Q: What does r2SCAN with spin–orbit coupling give for Ta12WO33 in C2?
A: The Eg (r2SCAN+SOC) is 2.79 eV.

Q: What does r2SCAN with spin–orbit coupling give for NaBaGaSe3 in Pnma?
A: The Eg (r2SCAN+SOC) is 2.28 eV.

Q: What does r2SCAN with spin–orbit coupling give for RbCa2GaO4 in Cmcm?
A: The Eg (r2SCAN+SOC) is 3.52 eV.

Task: estimate the r2SCAN with spin–orbit coupling result for NaPbYF6 in P4_2nm.
Answer: Eg (r2SCAN+SOC) 5.11 eV

Task: estimate the r2SCAN with spin–orbit coupling result for BaCuScS3 in Cmcm.
Answer: Eg (r2SCAN+SOC) 1.06 eV
As measured, BaCuScS3 (Cmcm) has a band gap of 2.06 eV (powder, diffuse reflection spectroscopy).

Q: What does r2SCAN with spin–orbit coupling give for Ag3Sn2Ge3P6 in I-43m?
A: The Eg (r2SCAN+SOC) is 0.31 eV.

Q: What does r2SCAN with spin–orbit coupling give for LaAs3O9 in C222_1?
A: The Eg (r2SCAN+SOC) is 3.99 eV.

Task: estimate the r2SCAN with spin–orbit coupling result for Suzuki-type Li6MgBr8 in Fm-3m.
Answer: Eg (r2SCAN+SOC) 5.40 eV

Q: What does r2SCAN with spin–orbit coupling give for Sr3Sc2O5Te in P4/mmm?
A: The Eg (r2SCAN+SOC) is 2.67 eV.

Task: estimate the r2SCAN with spin–orbit coupling result for CaMoON2 in P1.
Answer: Eg (r2SCAN+SOC) 1.13 eV

Task: estimate the r2SCAN with spin–orbit coupling result for RbKTeF6 in P3.
Answer: Eg (r2SCAN+SOC) 5.10 eV

Task: estimate the r2SCAN with spin–orbit coupling result for TlPt2S3 in P-3m1.
Answer: Eg (r2SCAN+SOC) 1.06 eV

Q: What does r2SCAN with spin–orbit coupling give for TaVCo2Sn2 in Pm?
A: The Eg (r2SCAN+SOC) is 0.93 eV.

Task: estimate the r2SCAN with spin–orbit coupling result for La3O2F5 in Pnma.
Answer: Eg (r2SCAN+SOC) 5.58 eV

Task: estimate the r2SCAN with spin–orbit coupling result for ZnBeSe2 in P3m1.
Answer: Eg (r2SCAN+SOC) 2.73 eV